DFT results

| formula | space group | system | theory | result | observed |
|---|---|---|---|---|---|
| Mg3TeSeS | Cc, monoclinic | - | r2SCAN meta-GGA | E$_{form}$ -1.38 eV per atom | - |
| Sb$_{2}$O$_{5}$ | I$\bar{4}$ | - | r2SCAN meta-GGA | V/N 17.8 Å³/atom | Sb2O5 (C2/c): volume = 11.37 Å³/atom (diffraction) |
| chromium boride (Cr$_{4}$B$_{9}$) | R3m | - | DFT (PBE) | E$_{form}$ -0.38 eV per atom | - |
| sodium rhodium oxide (Na$_{4}$RhO$_{4}$) | I4/m | - | r2SCAN meta-GGA | E$_{form}$ -1.37 eV per atom | - |
| KIO$_{2}$F$_{2}$ | P2$_{1}$ | - | r2SCAN+rVV10 | E$_{form}$ -1.58 eV per atom | KIO2F2 (Pca21): formation enthalpy = -876.6 kJ/mol (single crystal, 298 K) |
| CsCNS | Pnma | - | DFT (PBEsol) | static dielectric constant κ 6.0 | - |
| KSnClF$_{2}$ | P2$_{1}$/m | - | r2SCAN+rVV10 | E$_{form}$ -2.35 eV per atom | - |
| calcium chromium vanadium oxide (Ca$_{2}$CrVO$_{6}$) | P2$_{1}$ | - | r2SCAN+U | mass density 4.20 g/cc | - |
| Zr-Ir compound ZrIr | Cmcm | spin polarization neglected | r2SCAN meta-GGA | V/N 18.2 Å³/atom | ZrIr (Pm-3m): volume = 18.26 Å³/atom (diffraction) |
| cesium rubidium iron telluride (CsRbFe$_{2}$Te$_{4}$) | Cm | - | r2SCAN+rVV10 | mass density 4.93 g/cc; signed distance to the hull of all other phases (positive above) 3 meV/atom; cohesive energy per atom 3.33 eV per atom | - |
| tetragonal MgH$_{2}$ | - | - | DFT (PBE) | V/N 10.2 Å³/atom | volume = 10.27 Å³/atom (diffraction) |
| LiAuCl2 | R-3m | - | r2SCAN+rVV10 | V/N 20.6 Å³/atom | - |
| RaSiN$_{2}$ | Cmce | - | r2SCAN meta-GGA | theoretical bandgap energy 3.24 eV | - |
| titanium beryllium telluride (Ti$_{6}$BeTe$_{2}$) | P$\bar{6}$2m | - | r2SCAN meta-GGA | net spin moment 0.00 Bohr magnetons per atom | - |
| mercury gold aluminum oxide (HgAuAlO$_{4}$) | R3m | - | SevenNet-l3i5 (machine-learned potential) | wavenumber of the lowest-lying optical phonon at the Brillouin zone centre (negative if imaginary) -141.4 cm⁻¹ | - |
| HgSeSO$_{7}$ | P2$_{1}$/c | - | HSE06+D3 | E$_{form}$ -0.79 eV per atom | - |
| rubidium potassium oxide RbK3O2 | P42/mcm | - | r2SCAN meta-GGA | V/N 22.6 Å³/atom | - |
| LiSrPo3 | Cmcm | - | r2SCAN+rVV10 | mass density 7.34 g/cc; signed distance to the hull of all other phases (positive above) 40 meV/atom; cohesive energy per atom 3.15 eV per atom; D(E$_{F}$) 0.14 per eV per atom | - |
| HfSiC$_{2}$ | P3m1 | +1% [1$\bar{1}$00] uniaxial strain | rSCAN | V/N 13.1 Å³/atom | - |
| NaGeBr$_{3}$ | R$\bar{3}$ | - | r2SCAN+rVV10 | theoretical bandgap energy 3.45 eV | - |
| KSi2BO6 | R3 | - | DD-r2SCANH | theoretical bandgap energy 9.06 eV | - |
| Dy-Hg-Sn compound Dy$_{2}$HgSn | Fm$\bar{3}$m | - | a learned potential, Reuss's bound at 300 K, on a structure that the potential relaxed and DFT didn't | Reuss bulk modulus at room temperature from a machine-learning interatomic potential 67.3 GPa | - |
| Ti | Fm$\bar{3}$m | under an applied pressure of 4 GPa | MEAM (force field) | V/N 17.1 Å³/atom | Ti (P63/mmc) at ambient pressure: volume = 17.66 Å³/atom (diffraction) |
| strontium zinc silicide (SrZnSi) | P6$_{3}$/mmc | - | HSE06 hybrid DFT | V/N 24.1 Å³/atom | - |